First-principles data

Crystal, Symmetry, System, experiment, Functional, Remark, Result
Zr3Pt, #223, "wavelength: 633, thickness: 10", -, "r²SCAN, for the best-conducting or the mean polarisation", -, lowest plasmon energy for the most conductive or the average polarisation 13.22 eV
SrNiP, #194, -, -, r²SCAN, -, mass density 4.95 g/cm^3; formation energy with respect to competing phases 53 meV/atom; cohesion energy 4.23 eV/atom; N(E_F) 0.68 per eV per atom
hcp hafnium metal, -, -, resistivity 32 μΩ cm (298 K), r²SCAN, -, intrinsic resistivity at 300 K 27 μΩ-cm
Ti3NbCN3, #99, -, -, r²SCAN, -, volume 10 Å3/atom
NaGeO2F, Pna21, -, -, r²SCAN, -, mass density 4.66 g/cm^3; cohesion energy 4.40 eV/atom
Rb2Zr5Se6S2, #164, -, -, r²SCAN, -, avg. imaginary dielectric constant from band-to-band transitions (800–2500 nm) 11.5; mean absorption cross section per unit volume of a small sphere in water at wavelengths from 700 to 1350 nm 13.3 μm² per μm³; mean absorption cross section per unit volume of a small sphere in water at wavelengths from 400 to 700 nm 24.6 μm² per μm³
CaGdTi3N5, #160, -, -, r²SCAN, the magnetic order is undecided, maximum local moment m_max 6.89 μB; magnetization 0.72 T; abs(P(E_F)) 1 %; energy change from FM to the most stable non-FM ordering 1 meV per magnetic atom
MnFeTaO6, #113, transition: Néel, -, "r²SCAN fit to orders, mean field", -, MFA antiferromagnetic transition temperature T_N by energy-mapping analysis 614 K
MnTcO3, R-3, -, -, r²SCAN, -, E_form -1.8 eV/atom
hexagonal rhenium diboride, -, -, density 12.7 g/cm³, GGA-PBE, -, mass density 12.55 g/cm^3; formation energy with respect to competing phases -113 meV/atom; cohesion energy 7.21 eV/atom; N(E_F) 0.21 per eV per atom
cubic antiperovskite Ca3BiN, -, -, -, r²SCAN, -, static dielectric constant κ 24
RuCuNb2, P4/mmm, -, -, PW91, -, lowest ω_opt(Γ) (< 0 if imaginary) 112.2 cm⁻¹
defect chalcopyrite cadmium indium selenide, -, -, -, GGA-PBE, -, K_0 24 GPa
AgBi2FeS5, #10, -, -, r²SCAN, -, mass density 5.59 g/cm^3; formation energy with respect to competing phases 51 meV/atom; cohesion energy 3.37 eV/atom
L12 scandium trialuminide, -, -4.5% biaxial strain in the (110) plane, -, revPBE, -, DOS within ~0.2 eV of E_F 0.341 states/eV per atom; Fermi velocity averaged over the Fermi surface 6.527 10⁵ m/s; strain energy E_s 47.17 meV/atom; mean biaxial stress (tension positive) -10.20 GPa
ScV6Ge4Sb2, #191, -, -, r²SCAN, -, mass density 7.03 g/cm^3; formation energy with respect to competing phases 108 meV/atom; cohesion energy 4.43 eV/atom; N(E_F) 0.74 per eV per atom
fluorite cadmium difluoride, -, at 3 GPa, "CdF2 (Fm-3m) at ambient pressure: band gap 7.8 eV (an indirect gap, at an unstated temperature)", PBE0@PBE, -, calculated bandgap energy 6.0 eV
Nb5B6, Cmmm, -, -, r²SCAN, -, net spin moment 0.0 μB per atom
cubic dirubidium sulfide, -, +0.8% biaxial strain in the (001) plane, -, GGA-PBEsol, -, polycrystalline shear modulus in the Voigt-Reuss-Hill approximation 8.00 GPa; VRH Young's modulus 20.84 GPa; strain energy E_s 0.007 meV/atom; mean biaxial stress (tension positive) 0.277 GPa; isotropic Poisson ratio (VRH) 0.301
rock-salt PaAs, -, -, -, "phonons alone in PBEsol, at 300 K", -, electron mean free path λ (300 K) 25.6 nm
Tl2TeCl6, Fm-3m, -, -, "r²SCAN, averaged at 300 K", -, ⟨m_h*⟩ 2.809 m_0
Hg, Im-3m, "(001) surface, 9.4 Å film", -, r²SCAN+D3(BJ), -, calculated minimum direct band gap 1.733 eV
AuSiAs, #160, -, -, r²SCAN, -, mass density 7.33 g/cm^3; cohesion energy 3.76 eV/atom
ScAlTa2O8, Cm, -, -, evGW0, -, calculated bandgap energy 6.5 eV
EuCd2SbAs, P3m1, 1 + 1 superlattice, -, GGA-PBE, -, E_form -0.6 eV/atom
GaInBP3, #156, -, -, GGA-PBEsol, -, E_form 0.0 eV/atom
Cs2CuAuCl6, #139, -, -, HSE06 with spin-orbit coupling, -, difference between the direct and fundamental band gaps (HSE06+SOC) 0.05 eV; HSE06 energy gap without minus with spin-orbit interaction -0.04 eV
rock-salt LaTe, Fm-3m, -, bulk modulus 55 GPa, PET-OMAD-S (machine-learned potential), -, K_0 78 GPa
TlVO2(TeO3), Pna21, wavelength: 1064, -, "crystal optics for second-harmonic generation (r²SCAN's bands, shifted to HSE06's gap)", -, birefringence (λ = 1064 nm) 0.058; shortest wavelength generated by phase-matched frequency doubling 695 nm
Hg3I2Br, #139, -, -, r²SCAN+rVV10, -, volume 34 Å3/atom
CsCd4As2I3, #115, -, -, r²SCAN+rVV10, -, calculated bandgap energy 1.3 eV
hcp elemental ruthenium, #194, +1.5% biaxial strain in the (0001) plane, -, GGA-PBEsol, -, lowest ω_opt(Γ) (< 0 if imaginary) 195.0 cm⁻¹